Simulation summary

[r2SCAN meta-GGA] MgRh5 (P-62m) (remark: without LO-TO splitting): top optical phonon = 316 cm-1
[DFT-LDA] ordered Cd0.75Zn0.25O (P-43m, cubic) (remark: without LO-TO splitting): top optical phonon = 517 cm-1
[r2SCAN meta-GGA] CsN3 (P4/mmm, tetragonal) (remark: without LO-TO splitting): top optical phonon = 2191 cm-1; vs measured: CsN3 (I4/mcm): highest zone-centre phonon 2022 cm⁻¹ (azide antisymmetric stretch (nu3), infrared active)
[WC] LiScPtSi (F-43m, cubic) (remark: without LO-TO splitting): top optical phonon = 406 cm-1
[rVV10] Ga2SeS (R3m), +0.5% uniaxial strain along [1-100] (remark: without LO-TO splitting): top optical phonon = 323 cm-1; vs measured: unstrained GaSe0.5S0.5 (alloy, layered hexagonal, P63/mmc): highest zone-centre phonon 340 cm⁻¹ (Raman spectroscopy)
[MACE-MPA-0 (machine-learned potential)] ScLu2AlO6 (C2/m, monoclinic) (remark: without LO-TO splitting): top optical phonon = 691 cm-1
[DFT (PBEsol)] Pb2ScTaO6 (P4/mmm) (remark: without LO-TO splitting): top optical phonon = 762 cm-1; vs measured: Pb2ScTaO6 (Fm-3m): highest zone-centre phonon 830 cm⁻¹ (Raman scattering)
[DFT (PBEsol)] MnFe4Co2Pd (I4/mmm) (remark: without LO-TO splitting): top optical phonon = 325 cm-1
[r2SCAN meta-GGA] FeSeS (Pmn2_1, orthorhombic) (remark: without LO-TO splitting): top optical phonon = 405 cm-1
[PET-MAD-S 1.6 (machine-learned potential)] BeHg4STe4 (Imm2, orthorhombic) (remark: without LO-TO splitting): top optical phonon = 460 cm-1
[rVV10] C12H12CrO6 (R3, rhombohedral), 0.5 GPa (remark: without LO-TO splitting): top optical phonon = 3177 cm-1
[DFT (PBEsol)] Be2AuGaSe4 (I-42m) (remark: without LO-TO splitting): top optical phonon = 482 cm-1
[r2SCAN meta-GGA] Sc6Si10O29 (P-1, triclinic) (remark: without LO-TO splitting): top optical phonon = 1202 cm-1
[PET-OMat-S (machine-learned potential)] Ge2Si7C (R3m) (remark: without LO-TO splitting): top optical phonon = 727 cm-1
[r2SCAN meta-GGA] LiYP4O12 (C2/c, monoclinic) (remark: without LO-TO splitting): top optical phonon = 1324 cm-1
[MACE-MPA-0 (machine-learned potential)] KAg2SbSe4 (I-42m, tetragonal) (remark: without LO-TO splitting): top optical phonon = 210 cm-1
[MACE-MPA-0+D3(BJ) (machine-learned potential)] MgSnAs2O8 (C2/m, monoclinic) (remark: without LO-TO splitting): top optical phonon = 911 cm-1
[r2SCAN meta-GGA] MgCdS2 (P-4m2) (remark: without LO-TO splitting): top optical phonon = 340 cm-1
[MACE-MPA-0 (machine-learned potential)] Ta3PdAu2 (P4/mmm, tetragonal) (remark: without LO-TO splitting): top optical phonon = 154 cm-1
[DFT (PBEsol)] Zr4AgIn3 (P4/mmm, tetragonal) (remark: without LO-TO splitting): top optical phonon = 195 cm-1
[PET-OMat-S (machine-learned potential)] TiW4 (R-3m, rhombohedral) (remark: without LO-TO splitting): top optical phonon = 277 cm-1
[r2SCAN+rVV10] Gd(NO3)(OH)2 (P2_1, monoclinic) (remark: without LO-TO splitting): top optical phonon = 3719 cm-1
[r2SCAN+U] MgCrF6 (R-3, rhombohedral) (remark: without LO-TO splitting): top optical phonon = 654 cm-1
[r2SCAN meta-GGA] InAl4P3As2 (R3m, rhombohedral) (remark: without LO-TO splitting): top optical phonon = 464 cm-1
[DFT (PBEsol)] W2ZrTiN4 (P3m1, trigonal) (remark: without LO-TO splitting): top optical phonon = 667 cm-1
[MACE-MPA-0 (machine-learned potential)] TiCr5 (C2/m), -2.4% biaxial strain in the (010) plane, other dimensions held (remark: without LO-TO splitting): top optical phonon = 322 cm-1
[r2SCAN meta-GGA] Ag4InF7 (P-1, triclinic) (remark: without LO-TO splitting): top optical phonon = 561 cm-1
[DFT (PBEsol)] SrCaZn2Sn2 (P3m1) (remark: without LO-TO splitting): top optical phonon = 194 cm-1
[r2SCAN meta-GGA] RbAuSeO2 (C2/c, monoclinic) (remark: without LO-TO splitting): top optical phonon = 657 cm-1
[DFT (PBEsol)] TaVGe2Si2 (C2/m, monoclinic) (remark: without LO-TO splitting): top optical phonon = 337 cm-1
[DFT (PBEsol)] BeAg2GeSe4 (I-4, tetragonal) (remark: without LO-TO splitting): top optical phonon = 476 cm-1
[r2SCAN meta-GGA] CaIrO4 (P21) (remark: without LO-TO splitting): top optical phonon = 755 cm-1